First-principles data

Within HSE06, Sc(O2)(PO4) [#14] is found to have a calculated VBM–CBM gap of 4.52 eV. Within HSE06, GaTi3Ge3TaO16 [#65] is found to have a calculated VBM–CBM gap of 3.48 eV. Sr2YIn3 [#65] was studied in r2SCAN, where its calculated VBM–CBM gap equals 0.00 eV. Measurements on unstrained CdF2 (Fm-3m) find a band gap of 7.8 eV (an indirect gap, at an unstated temperature). fluorite cadmium fluoride (under uniaxial strain of -1.5% in the [111] direction) was studied in TASK, where its calculated VBM–CBM gap equals 5.42 eV. Within HSE06, Na2LiAs2 [C2/m] is found to have a calculated VBM–CBM gap of 0.00 eV. When CuSbS2 (Pnma) is measured, the optical gap is 1.4 eV (taken as an indirect edge, at an unstated temperature, by diffuse reflectance, on a powder). Within HSE06, chalcostibite copper antimony disulfide (under uniaxial strain of -0.5% in the [001] direction) is found to have a calculated VBM–CBM gap of 1.58 eV. Within HSE06, C5H3BrO2 [#33] is found to have a calculated VBM–CBM gap of 3.60 eV. Within HSE06, LaNdAcMnPO3Te [P4/nmm] (remark: 4f levels left out) is found to have a calculated VBM–CBM gap of 1.94 eV.